First-principles data

With PBEsol with the coupling to phonons, we obtain for cubic NaSrAu4 (F-43m) a γ of 6.96 mJ/(mol K²).
With HSE, we obtain for ThTi2O6 (C2/m) a computed smallest direct band-gap energy Eg,dir of 4.94 eV.
With r²SCAN, we obtain for CuZn2ScS4 (R3m) a formation enthalpy of -1.2 eV/atom.
Calculations on BaPdSe2 (I-42d) with GGA-PBE yield a magnetic moment of 0.0 μB/atom.
With HSE, we obtain for monoclinic PbBiO2F (Pm) a computed smallest direct band-gap energy Eg,dir of 3.28 eV.
Calculations on monoclinic AgTiOF3 (Pc) with HSE yield a computed smallest direct band-gap energy Eg,dir of 3.78 eV.
Calculations on GaAl2As3 (P3m1) with HSE06@PBE yield a computed lowest direct bandgap of 1.892 eV.
With vdW-DF-cx, we obtain for hexagonal Pd2AgSn (P-6m2) an atomic volume of 19 Å^3/atom.
Calculations on monoclinic YTeCl (P2_1/m) with r²SCAN+D4 yield a mass per unit volume of 3.99 g/cc and a decomposition energy ΔEd (compound minus competing phases) of 87 meV atom⁻¹.
With r²SCAN, we obtain for elpasolite-type (NH4)2NaAlF6 an atomic volume of 8 Å^3/atom. In the lab, it shows a volume of 8.07 Å³/atom (295 K, diffraction).
Calculations on trigonal Li2AlO2F (P-3m1) (gap: HSE06, wavelength: 589, thickness: 500) with an independent-particle absorption spectrum (r²SCAN, shifted to HSE06's gap) yield a computed absorption onset offset E_onset − Eg of 0.00 eV, an optical constant n at 589 nm of 1.59 and a birefringence value (Δn) at λ = 589 nm of 0.018.
Calculations on Cs2NiBr6 (P63mc) (no spin) with r²SCAN+rVV10 yield an atomic volume of 31 Å^3/atom.
With r²SCAN, we obtain for LiBiF6 (R-3) a shear modulus μ of 19 GPa and a Young's modulus (Y) of 43 GPa.
Calculations on monoclinic BiTaO4 (P2/c) with r²SCAN yield a bulk elastic modulus of 129 GPa.
Calculations on trigonal Tl9Sb2AsS9 (P3m1) (+1% biaxial strain in the (11-20) plane) with HSE06@PBE yield a computed lowest direct bandgap of 2.136 eV.
With GGA-PBEsol, we obtain for spinel ZnIn2O4 a frequency of the lowest Γ-point optical mode (negative values denote imaginary frequencies) of 75.97 cm⁻¹, a directionally averaged lattice thermal conductivity κL at 300 K of 17.82 W/m·K and a Tr(κL)/3 at 300 K with zero isotopic mass variance of 18.01 W/m·K.
Calculations on triclinic LiHC2O4·H2O (P1) with r²SCAN+rVV10 yield an atomic volume of 9 Å^3/atom.
With HSE06@PBE, we obtain for a 2D form of rhombohedral Bi2S3 (R-3m) (2 layers) an E_vac − E_VBM of 6.5 eV.
Calculations on orthorhombic BeB2C2 (Pmmn) (pair: B C) with PET-MAD scaled to r²SCAN, in a cluster expansion on structures that the potential relaxed and DFT didn't yield an antisite defect fraction xAS(1000 K) from a DFT-scaled MLFF cluster expansion of 0.0 % and an ordering energy ΔE_ord (CE of a machine-learned interatomic potential, with scaling to DFT) of 319 meV atom⁻¹.
Calculations on tetragonal Ag2CuIn (I-4m2) with GGA-PBEsol yield a bulk elastic modulus of 113 GPa.
With r²SCAN+U, we obtain for CaFe2O4 (C2/c) a mass per unit volume of 4.18 g/cc and a decomposition energy ΔEd (compound minus competing phases) of 58 meV atom⁻¹. In experiments on CaFe2O4 (Pnma), the density is 4.68 g/cm³.
Calculations on monoclinic ordered InAs0.625Sb0.375 (Pm) (on the lattice of In8P5Sb3) with GGA-PBE yield a computed band gap of 0.0 eV.
Calculations on rhombohedral B2AsSb (R3m) with HSE06@PBE yield a computed band gap of 1.2 eV.
Calculations on tetragonal ZrTaCN (P4/mmm) with GGA-PBEsol yield a bulk resistivity × MFP, directional mean of 7.564 10⁻¹⁶ Ω m², an in-plane ρ0 × λ (⊥ c) of 7.857 10⁻¹⁶ Ω m², a ρλ figure of merit for c-axis transport of 7.038 10⁻¹⁶ Ω m², a ν (Hill average) of 0.232, a longitudinal acoustic velocity (polycrystalline average) of 7.159 km s⁻¹ and a polycrystalline shear wave velocity of 4.228 km s⁻¹.
With r²SCAN, we obtain for cubic Rb2NaMoF6 (Fm-3m) (gap: HSE06, wavelength: 589, thickness: 500) a computed EP at the smallest direct gap of 0.00 eV.
With LDA, we obtain for tetragonal KAgPb3 (I4mm) a formation enthalpy of -0.1 eV/atom.
With PBE+D3(BJ), we obtain for a 2D form of trigonal TiSSe (P-3m1) (2 layers) a cleavage energy Ecl of 0.5 J/m^2.
Calculations on Ti2CSn MAX phase (P6_3/mmc) (-2% uniaxial strain along [0001]) with GGA-PBEsol yield an a-axis lattice constant of 3.154 angstrom, a unit-cell parameter c of 13.36 angstrom, a mass per unit volume of 6.536 g/cc, an average nearest-neighbor distance of 2.315 angstrom, a smallest first-neighbour distance of titanium of 2.122 angstrom and a longest Ti–X distance (X = first-shell neighbor) of 2.122 angstrom. Measurements on unstrained Ti2CSn (211 MAX phase, hexagonal, P63/mmc) find a = 3.164, c = 13.69 Å (powder, 300 K, synchrotron XRD). Measurements on unstrained Ti2CSn (P63/mmc) find a density of 6.36 g/cm³.
Calculations on cubic Cs2InAlCl6 (Fm-3m) with r²SCAN+rVV10 yield a highest zone-centre vibrational wavenumber excluding the longitudinal-optical (LO) shift of 317 cm⁻¹, a dominant Raman peak position (120–400 cm⁻¹ window) of 299 cm⁻¹, a differential Raman cross-section per unit volume of the most intense peak between 120 and 400 cm⁻¹ of 462.9 10⁻⁹ per cm and steradian, a Raman efficiency summed over all non-longitudinal modes between 120 and 400 cm⁻¹ of 877.9 10⁻⁹ per cm and steradian and a Raman area ratio A_peak/A_total (strongest peak within 120–400 cm⁻¹ over full spectrum) of 53 %.
With r²SCAN, we obtain for monoclinic Si5As2P2H8 (C2) an atomic volume of 17 Å^3/atom.
Calculations on monoclinic SiPN3 (C2/c) with HSE yield a computed smallest direct band-gap energy Eg,dir of 3.10 eV.
Calculations on tetragonal Li2PdAg (I4/mmm) with GGA-PBE yield a formation enthalpy of -0.3 eV/atom.